DFT results

Task: estimate the DFT (r2SCAN) result for Cu$_2$CdSnS$_2$Te$_2$ (space group #5).
Answer: average volume per atom 25 Å^3/atom

Task: estimate the PET-OMat-S (machine-learned potential) result for YNi$_2$GeP (space group #107).
Answer: average volume per atom 15 Å^3/atom

Task: estimate the OFR2 result for TiVB$_4$ (space group #191) (2 + 2 superlattice).
Answer: average volume per atom 8 Å^3/atom

Task: estimate the DFT (PBEsol) result for Be3ZnSe4 (space group P-43m) (+1.5% biaxial strain in the (110) plane).
Answer: average volume per atom 19 Å^3/atom

Q: What does DFT (r2SCAN) give for LuNiGe3 (space group Cmmm)?
A: The average volume per atom is 17 Å^3/atom.

Q: What does DFT (r2SCAN) give for Ba$_2$Bi$_2$S$_5$ (space group #12)?
A: The average volume per atom is 30 Å^3/atom.

Task: estimate the r2SCAN+rVV10 result for Sr$_8$AsP$_3$Cl$_4$ (space group #166).
Answer: average volume per atom 30 Å^3/atom

Task: estimate the DFT (r2SCAN) result for Sr$_3$LaIr$_8$ (space group #160).
Answer: average volume per atom 19 Å^3/atom

Q: What does SevenNet-0 (machine-learned potential) give for Cu2CdSiS4 (space group Pmn21) (-1.5% uniaxial strain along [010])?
A: The average volume per atom is 19 Å^3/atom.
Measurements on unstrained Cu2CdSiS4 (Pmn21) find a volume of 19.24 Å³/atom (diffraction).

Task: estimate the DFT (r2SCAN) result for SrLa$_2$Pd$_4$Ge$_4$ (space group #71).
Answer: average volume per atom 22 Å^3/atom

Q: What does r2SCAN+rVV10 give for a chemically disordered alloy of Sr$_{1.476}$Ca$_{1.524}$SnO (space group #221)?
A: The average volume per atom is 24 Å^3/atom.

Q: What does hybrid DFT (HSE06) give for LaCo2As2 (space group I4/mmm) (remark: doubtful)?
A: The average volume per atom is 17 Å^3/atom.
When it is measured, the volume is 17.21 Å³/atom (298 K, diffraction).

Q: What does PET-OMat-S (machine-learned potential) give for Ba$_3$SrPt$_3$ (space group #148)?
A: The average volume per atom is 35 Å^3/atom.

Q: What does HSEsol give for Zn$_3$TeSe$_2$ (space group #9)?
A: The average volume per atom is 24 Å^3/atom.

Q: What does MACE-MPA-0 (machine-learned potential) give for Sb$_2$Te$_3$ (space group #11)?
A: The average volume per atom is 36 Å^3/atom.
In the lab, Sb2Te3 (R-3m) shows a volume of 31.24 Å³/atom (diffraction).

Q: What does vdW-DF2 give for KGaSSe (space group #160)?
A: The average volume per atom is 26 Å^3/atom.